DFT results

C15 LaPt2 (space group Fd-3m), Au substituting for Pt, 1 in 16; PET-OMat-S (machine-learned potential); substitutional energy 0.8 eV
TmRbP<sub>4</sub>O<sub>12</sub> (space group P2<sub>1</sub>/c), Ba at the Rb position; r²SCAN with HSE06 band edges (remark: 4f levels left out); charge-state transition level (1-/1+) referenced to the VBM 5.69 eV; charge-state transition level (1-/1+) under the CBM 1.89 eV
CsCl-type RhIn (space group Pm-3m); DFT-LDA; atomic volume 16 Å³/atom [experimental value: volume = 16.32 Å³/atom (diffraction)]
Ca<sub>2</sub>Fe(PO<sub>4</sub>)<sub>2</sub>·4H<sub>2</sub>O (space group P-1); r²SCAN+U; electron DOS effective mass 19 m0; effective density of states in the conduction band at 300 K 2e+21 cm⁻³; energy separation to the next conduction band of the same spin 0.02 eV; separation between E<sub>c</sub>↑ and E<sub>c</sub>↓ 0.33 eV; valence-band density-of-states effective mass 28 m0; N<sub>V</sub> (300 K) 3.6e+21 cm⁻³
MgCa<sub>3</sub>O<sub>4</sub> (space group Cmmm), O self-interstitial, under the most favorable growth conditions for the defect; r²SCAN with HSE06 band edges (remark: further charges may be stable); formation energy at the VBM for charge state +1 1.48 eV; formation energy at the VBM for charge state 0 1.65 eV; formation energy at the VBM for charge state -1 5.13 eV; formation energy at the VBM for charge state -2 8.44 eV
CoFr<sub>3</sub>F<sub>6</sub> (space group P-1); r²SCAN+U; hull distance 0.0 meV atom⁻¹; mass density 6.35 g/cc; spin-orbit-corrected formation energy per atom -2.672 eV per atom
Ba2SrLaS4 (space group P2/m); r²SCAN+rVV10; C46 17.1 GPa
Zr3Ti3Al2Si (space group P-62m); DFT-LDA; enthalpy of formation -0.5 eV per atom
zinc-blende SiGe (space group F-43m), vacancy of Si next to interstitial F, an ordered alloy; HSE06 hybrid DFT (remark: v_Si–F_i(-1) can rearrange into a lower defect; F_i can rearrange into a lower defect); binding energy E<sub>b</sub> for (V<sub>Si</sub>–F<sub>i</sub>)<sup>1-</sup> formed from V<sub>Si</sub><sup>0</sup> + F<sub>i</sub><sup>1-</sup> (positive = bound) 1.46 eV
WNaRbS<sub>4</sub> (space group P2<sub>1</sub>/m); r²SCAN+rVV10; mean Bader atomic volume of rubidium 28.1 Å^3; mean Bader atomic volume of sodium 9.8 Å^3; mean Bader atomic volume of tungsten 14.9 Å^3; mean Bader atomic volume of sulfur 34.9 Å^3
silicon disulfide (SiS<sub>2</sub>) (space group P2<sub>1</sub>/c); PET-OMAD-S+D3(BJ) (machine-learned potential) (remark: without LO-TO splitting); ω<sub>max</sub>(Γ) 595 cm-1 [experimental value: SiS2 (bulk chain structure of edge-sharing tetrahedra, Ibam): highest zone-centre phonon = 630 cm⁻¹ (Raman)]
Ni2In-type calcium hydride (space group P6<sub>3</sub>/mmc), negative charge carriers (e⁻); HSE06 + SOC; largest ratio of power factor to scattering time at 300 K 12 ×10¹⁰ W/(m K² s); largest ratio of power factor to scattering time at 600 K 32 ×10¹⁰ W/(m K² s); largest ratio of power factor to scattering time at 900 K 58 ×10¹⁰ W/(m K² s)